DFT results

- Ga2GeSe (I-42d): r²SCAN+rVV10 lattice thermal conductivity κ<sub>a</sub> at 300 K from r2SCAN BTE calculations 10.77 W/m·K, b-axis lattice thermal conductivity at 300 K from the Boltzmann transport equation with r2SCAN 10.77 W/m·K, κ<sub>L</sub>,c(300 K) from DFT (r2SCAN) + phonon BTE 10.20 W/m·K, κ-weighted median phonon MFP (r2SCAN, BTE, 300 K) 92.1 nm, average lattice thermal conductivity κ<sub>L</sub> at 300 K without isotope scattering (Boltzmann transport equation, r2SCAN) 10.85 W/m·K, 4ph scattering rate Γ<sub>4ph</sub> normalised by the total rate for heat-carrying modes at 300 K (BTE with r2SCAN force constants) 10.7 %
- MnFe5Ge3 (P-31m), (0001) surface: RPBE adsorption energy of intact N<sub>2</sub> (RPBE) -0.29 eV
- cubic Mn<sub>2</sub>IrSi (F-43m): r2SCAN absorption cross section per unit volume of a small sphere in water from 400 to 700 nm 12 μm²/μm³, absorption cross section per unit volume of a small sphere in water from 700 to 1350 nm 5.3 μm²/μm³
- orthorhombic AlAsS<sub>4</sub> (I222): r²SCAN and r²SCAN+rVV10 (remark: signs depend on the cell's orientation) r41 (electronic contribution) -2.86 pm/V, r52 (electronic contribution) -2.03 pm/V, r63 (electronic contribution) -2.22 pm/V
- cubic Cd<sub>3</sub>HgTe<sub>4</sub> (Pm-3m): r2SCAN volume 28.2 Å³ per atom
- WS<sub>2</sub>(0001) on top of Ar(111): r²SCAN+rVV10 with HSE06 band edges valence band offset ΔE<sub>v</sub> (positive if lower in Ar) 5.52 eV, conduction band offset ΔE<sub>c</sub> (positive if lower in Ar) -3.38 eV
- Be (P63/mmc): r2SCAN (remark: metallic, and in good metals electrons carry most of the heat) electronic contribution to the thermal conductivity at 300 K (Wiedemann–Franz law) 220 W/m·K, Pugh's ductility index (B/G) 0.75, longitudinal speed of sound 13.6 km s⁻¹, shear-wave speed c<sub>s</sub> 9.41 km s⁻¹, average sound velocity 10.2 km s⁻¹, characteristic Debye temperature Θ 1529 K, minimum lattice thermal conductivity 4.5 W/m·K [experiment: longitudinal speed of sound = 12900 m/s (typical value), transverse speed of sound = 8.5 km/s, mean speed of sound = 9.665 km/s (Debye average of CRC Handbook measured speeds), Debye temperature = 1440 K (hcp)]
- monoclinic Cs<sub>8</sub>Cd<sub>9</sub>Te<sub>15</sub> (Cm): HSE06 calculated minimum direct band gap 1.09 eV, calculated band gap with SOC 0.99 eV
- ZnTl2SnSb4 (I-42m): LDA minimum optical phonon frequency ω<sub>min</sub> at the Γ point (imaginary modes negative) 30.39 cm-1
- monoclinic Mn<sub>5</sub>O<sub>8</sub> (C2/m): Boltzmann equation in r²SCAN+rVV10 off-diagonal share of the lattice thermal conductivity at 300 K from r2SCAN Boltzmann transport 3.00 %, r2SCAN BTE mode-averaged phonon linewidth normalized by frequency at 300 K 1.10 %
- orthorhombic K<sub>2</sub>HgCl<sub>4</sub>·H<sub>2</sub>O (Pbam): r2SCAN c<sub>V</sub>(298 K) 0.470 J g⁻¹ K⁻¹
- BiGaTeO6 (P312): Boltzmann equation in r²SCAN off-diagonal share of the lattice thermal conductivity at 300 K from r2SCAN Boltzmann transport 4.48 %, max-to-min anisotropy ratio of the phonon thermal conductivity at 300 K from r²SCAN BTE calculations 1.27, lowest directional κ<sub>L</sub> at 300 K (r2SCAN, phonon BTE) 4.71 W/m·K, r2SCAN BTE mode-averaged phonon linewidth normalized by frequency at 300 K 1.64 %, isotropic average of the lattice thermal conductivity tensor at 300 K (Boltzmann transport, r2SCAN meta-GGA) 5.54 W/m·K, direction-averaged κ<sub>L</sub> (r2SCAN, 300 K, 20 nm grains) 2.76 W/m·K